Compound, Symmetry, System, measured, Method, Remark, Result
Mg2SbN, R-3m, -, -, r2SCAN meta-GGA, -, ε2 at 0.5 eV excluding the intraband (Drude) term 0.23; ε2 at 0.75 eV excluding the intraband (Drude) term 1.7; ε2 at 1 eV excluding the intraband (Drude) term 3.6; ε2 at 1.25 eV excluding the intraband (Drude) term 2.8; ε2 at 1.5 eV excluding the intraband (Drude) term 2.0; ε2 at 2 eV excluding the intraband (Drude) term 9.5
tetragonal CoK2O10P2W, "P41212, #92", -, -, HSE06 hybrid DFT, -, calculated minimum vertical gap between the valence and conduction bands 3.67 eV; calculated band gap with SOC 3.53 eV
Hf4MnGa3, Pmm2, -, -, r2SCAN meta-GGA, -, Ga–Ga nearest-neighbor distance 2.50 Å; minimum manganese–gallium bond distance d_min 2.51 Å; minimum hafnium–manganese bond distance d_min 2.76 Å; minimum hafnium–gallium bond distance d_min 2.78 Å
Na3Mn3GeO8, C2/m, -, -, r²SCAN+U, -, ΔEf -2.02 eV/atom
Pd3Ag2S, P4132, -, -, r2SCAN meta-GGA, -, bulk elastic modulus 124 GPa
trigonal Bi2ClISe2, "P3m1, #156", -, -, HSE06+D3, -, cell volume per atom 32.9 Å³/atom
NiSi2, Fm-3m, -1.5% biaxial strain in the (001) plane, unstrained NiSi2 (Fm-3m): volume = 13.17 Å³/atom (diffraction), r2SCAN meta-GGA, -, cell volume per atom 12.9 Å³/atom
tetragonal BeTe2Zn, "P-4m2, #115", -, -, r²SCAN and r²SCAN+rVV10, signs depend on the cell's orientation, electronic EO coefficient r51^el 1.70 pm/V; electronic EO coefficient r13^el 1.72 pm/V
tetragonal AuFe2Rh, "P4/mmm, #123", -, -, r2SCAN meta-GGA, -, σ_abs/V for a small spherical nanoparticle in water at λ = 400–700 nm 13 μm²/μm³; σ_abs/V for a small spherical nanoparticle in water at λ = 700–1350 nm 4.7 μm²/μm³
Fe2CoAl2B2, Cmmm, -, -, r²SCAN+SOC, -, magnetocrystalline anisotropy K 0.071 MJ/m³; MAE 0.010 meV per magnetic atom
triclinic C8H10MnN12, "P-1, #2", -, -, r²SCAN+rVV10, -, 24 component of the elastic stiffness tensor in Voigt notation -2.1 GPa; 25 component of the elastic stiffness tensor in Voigt notation 0.3 GPa; 26 component of the elastic stiffness tensor in Voigt notation -3.8 GPa; 34 component of the elastic stiffness tensor in Voigt notation 9.7 GPa; 35 component of the elastic stiffness tensor in Voigt notation -9.4 GPa; 36 component of the elastic stiffness tensor in Voigt notation -5.7 GPa
Sr3CoNbO7, Aea2, -, -, r²SCAN+U, -, minimum cobalt–oxygen bond distance d_min 1.86 Å; minimum niobium–oxygen bond distance d_min 1.89 Å; minimum strontium–oxygen bond distance d_min 2.34 Å
monoclinic CdCl5KMn, "C2/c, #15", -, -, r²SCAN+U+rVV10 shifted to the HSE06 gap, -, "refractive index (589 nm, nearly ⊥ bc plane) 1.73; n (E ∥ b, λ = 589 nm) 1.74; refractive index at 589 nm at 7° to the c axis 1.76"
amorphous cobalt-boron (89 at.% Co and 11 at.% B), -, -, -, r2SCAN meta-GGA, a learned potential made the glass; some cells are partly ordered, specific mass 8.65 g/cm3
BaFeSi4O10, P21212, -, -, r²SCAN+U, -, n-type DOS effective mass 0.33 mₑ; effective density of states in the conduction band at 300 K 4.7e+18 cm^-3; gap to the next-higher conduction band in the same spin channel 1.41 eV; spin splitting between the conduction band edges 0.19 eV; density-of-states mass md* for holes 19 mₑ; NV (300 K) 2e+21 cm^-3
triclinic Br2CuFeI2, "P1, #1", -, -, r²SCAN+U+rVV10, -, splitting between the top valence band and the next same-spin band 0.01 eV
orthorhombic Ca2CuSb2, "Cmc21, #36", -, -, r²SCAN+rVV10, -, ε2 at 3 eV excluding the intraband (Drude) term 12; ε2 at 5 eV excluding the intraband (Drude) term 7.0
orthorhombic BiIn5Mg6, "Cmmm, #65", -, -, r2SCAN meta-GGA, -, Fermi-level DOS including spin-orbit effects 0.38 per eV per atom
trigonal CaMgPt2Si2, "P-3m1, #164", -, -, r2SCAN meta-GGA, -, main component Vzz of the EFG tensor at Ca -0.97 ×10²¹ V/m²; ηQ(Ca) 0.00; size of the Ca NMR quadrupolar coupling CQ 0.958 MHz; frequency of the uppermost Ca NQR line 0.205 MHz; main component Vzz of the EFG tensor at Mg 0.80 ×10²¹ V/m²; ηQ(Mg) 0.00
orthorhombic MoPt2, "Immm, #71", -, volume = 15.06 Å³/atom (diffraction), MEAM (force field), -, cell volume per atom 14.9 Å³/atom
CoIr2Zn, R3m, -, -, r2SCAN meta-GGA, -, ε2 at 0.5 eV excluding the intraband (Drude) term 67; ε2 at 0.75 eV excluding the intraband (Drude) term 48; ε2 at 1 eV excluding the intraband (Drude) term 46; ε2 at 1.25 eV excluding the intraband (Drude) term 42; ε2 at 1.5 eV excluding the intraband (Drude) term 40; ε2 at 2 eV excluding the intraband (Drude) term 28
huntite-type B4Ga3NdO12, -, "Dy_{Nd}, in the growth limit that most favours this defect", -, r²SCAN with HSE06 band edges, further charges may be stable, defect formation energy of the 0 charge state for EF at the valence band edge -0.02 eV
Sn6SbTe3S2, C2/m, -, -, r²SCAN+rVV10, -, hyperbolic window width 0.00 eV; mean imaginary part of the interband dielectric function from 800 to 2500 nm 32
monoclinic C7H6Cl4N2O2, "Cc, #9", external pressure of 8 GPa, "C7H6Cl4N2O2 (Cc) at ambient pressure: volume = 13.28 Å³/atom (295 K, diffraction)", rVV10, -, cell volume per atom 10.2 Å³/atom
hexagonal AuLa3Mg3Tl2, "P-62m, #189", -, -, r2SCAN meta-GGA, -, ρλ product along the least favorable axis 38.2 ×10⁻¹⁶ Ω m²
Im-3m Ta(110) on Pnma GeS(100), -, -, -, r²SCAN+rVV10 with HSE06 band edges, this method failed a lab check: a barrier's change between two metals on one substrate, Schottky barrier Φn 1.61 eV; Schottky barrier Φp 0.0788 eV
La5Sc4Ge4, I4/m, -, -, r2SCAN meta-GGA, -, number of interstitial electrons per formula unit 0.50
monoclinic CaO8P2SnSr, "P21/m, #11", -, -, r2SCAN meta-GGA, -, minimum phosphorus–oxygen bond distance d_min 1.52 Å; minimum tin–oxygen bond distance d_min 2.12 Å; minimum calcium–oxygen bond distance d_min 2.32 Å; minimum strontium–oxygen bond distance d_min 2.55 Å
tetragonal CLa2SnY, "P4/mmm, #123", -, -, r2SCAN meta-GGA, -, Fermi-level DOS including spin-orbit effects 0.49 per eV per atom
tetragonal As4BeCdSn2, "I-4, #82", -, -, r²SCAN+SOC, "The undoped crystal's own electrons and holes change the coefficient by 10 μV/K or more up to 10¹⁸ per cm³ at 600 K and up to 10¹⁹ at 900 K, and the second set's often at heavier doping and lower temperature too. Those values, of which some even have their sign reversed, hang on the gap, and on giving electrons and holes the same relaxation time. r2SCAN usually makes a gap too narrow. HSE06 gives these bands a gap of 0.77 eV", undoped a-axis Seebeck coefficient at 300 K -478 uV/K; undoped a-axis Seebeck coefficient at 600 K -262 uV/K; undoped a-axis Seebeck coefficient at 900 K -174 uV/K; intrinsic Seebeck coefficient along the c axis at 300 K -502 uV/K; intrinsic Seebeck coefficient along the c axis at 600 K -206 uV/K; intrinsic Seebeck coefficient along the c axis at 900 K -67 uV/K
tetragonal Pt2Rh, "I4/mmm, #139", -, -, r2SCAN meta-GGA, -, magnitude of the Rh spin magnetic moment with spin-orbit coupling 1.02 Bohr magnetons; magnitude of the Pt spin magnetic moment with spin-orbit coupling 0.38 Bohr magnetons; net spin moment μS from a spin-orbit calculation 1.72 μB per formula unit
monoclinic In4Sn, "C2/m, #12", -, -, r2SCAN meta-GGA, -, g(EF) 0.43 per eV per atom